Computed values

We ran r2SCAN+rVV10 on BaBr2Cl in C2/m and found that its ρ_calc is 4.21 g/cc, its energy relative to the most stable decomposition products is 69 meV atom⁻¹ and its crystal binding energy relative to isolated atoms is 3.68 eV/atom.
As measured, unstrained K (Im-3m) has a volume of 75.62 Å³/atom (diffraction). When cubic potassium (K) in Im-3m, no. 229 (+1% uniaxial strain along [110]) is calculated with r2SCAN, the atomic volume is 76.3 Å³ per atom.
We ran r2SCAN+rVV10 on orthorhombic CsP2ON3 in Imma, no. 74 and found that its ρ_calc is 4.20 g/cc and its crystal binding energy relative to isolated atoms is 4.70 eV/atom.
We ran r2SCAN on rhombohedral ThPt5Sn in R-3m, no. 166 and found that its total magnetic moment per atom is 0.00 μB/atom.
We ran r2SCAN on cubic MgTi3CN3 in Pm-3m, no. 221 and found that its bulk modulus is 263 GPa.
When cubic V2TcSi in F-43m, no. 216 is calculated with r2SCAN, the ΔHf is -0.52 eV/atom.
When cubic Ni2Se in Fm-3m, no. 225 is calculated with PBE, the total magnetic moment per atom is 0.00 μB/atom.
We ran r2SCAN+U, with Eu²⁺ and U = 5 eV on monoclinic KEuPO4 in P21/m, no. 11 and found that its position of the lowest unoccupied 4f level (r2SCAN+U) is 13.1 eV and its top of the occupied 4f states (r2SCAN+U) is 2.5 eV.
We ran PBE on orthorhombic NbCoB2 in Pnma, no. 62 and found that its ρ_calc is 7.50 g/cc, its crystal binding energy relative to isolated atoms is 6.76 eV/atom and its N(EF) is 0.47 per eV per atom.
When cubic La3ScAs4 in Pm-3m, no. 221 is calculated with PBEsol, the polycrystalline transverse sound velocity is 2.685 km/s and the θD^el is 297.2 K.
Experimentally, MgGa2 (P63/mmc) has a volume of 19.01 Å³/atom (diffraction). We ran r2SCAN on hexagonal MgGa2 in P63/mmc, no. 194 and found that its atomic volume is 18.4 Å³ per atom.
When monoclinic NaAlCrF6 in Pc, no. 7 is calculated with PBE+U (remark: the magnetic order is undecided), the maximum local magnetic moment is 3.15 Bohr magnetons, the μ_0M_s is 0.42 T and the lowest energy among non-FM spin configurations, referenced to FM is 0.0 meV per magnetic atom.